rVV10 gives MoSSe [P2₁/m] (remark: without LO-TO splitting) an ω_max(Γ) of 425 cm⁻¹. When MoSSe (Janus 2H-type monolayer, P3m1) is measured, the highest zone-centre phonon is 444 cm⁻¹ (monolayer, 10 K, Raman). SevenNet-0 (machine-learned potential) gives SrCaNb₂O₆ [Pmn2₁] (remark: without LO-TO splitting) an ω_max(Γ) of 669 cm⁻¹. r²SCAN+rVV10 gives Sr₄AsPBr₂ [P2/m] (remark: without LO-TO splitting) an ω_max(Γ) of 245 cm⁻¹. DFT (r2SCAN) predicts that YPtGe [Pnma] (remark: without LO-TO splitting) has an ω_max(Γ) of 236 cm⁻¹. DFT (r2SCAN) gives CuZn₃O(PO₄)₂ [C2/m] (remark: without LO-TO splitting) an ω_max(Γ) of 1174 cm⁻¹. DFT (r2SCAN) gives HfTi₂GeO₈ [Cmm2] (remark: without LO-TO splitting) an ω_max(Γ) of 817 cm⁻¹. r²SCAN+rVV10 predicts that C₂₄H₂₀BNa [I4̄2m] (remark: has imaginary modes; without LO-TO splitting) has an ω_max(Γ) of 3195 cm⁻¹. r²SCAN+D3(BJ)-ATM gives YScGa2N4 [C2/m] (on the lattice of YScIn2N4) (remark: without LO-TO splitting) an ω_max(Γ) of 581 cm⁻¹. r²SCAN+rVV10 predicts that Re₂O₄Cl₅ [P1] (remark: without LO-TO splitting) has an ω_max(Γ) of 1065 cm⁻¹. hybrid DFT (HSE06) predicts that V3Fe [Pm-3n] (-0.75% biaxial strain in the (001) plane) (remark: without LO-TO splitting) has an ω_max(Γ) of 378 cm⁻¹. DFT (r2SCAN) predicts that Ag₂B₂SeS₃ [C2] (remark: without LO-TO splitting) has an ω_max(Γ) of 656 cm⁻¹. r²SCAN+U predicts that Ba₃Nb₂MoO₉ [P3̄m1] (remark: without LO-TO splitting) has an ω_max(Γ) of 735 cm⁻¹.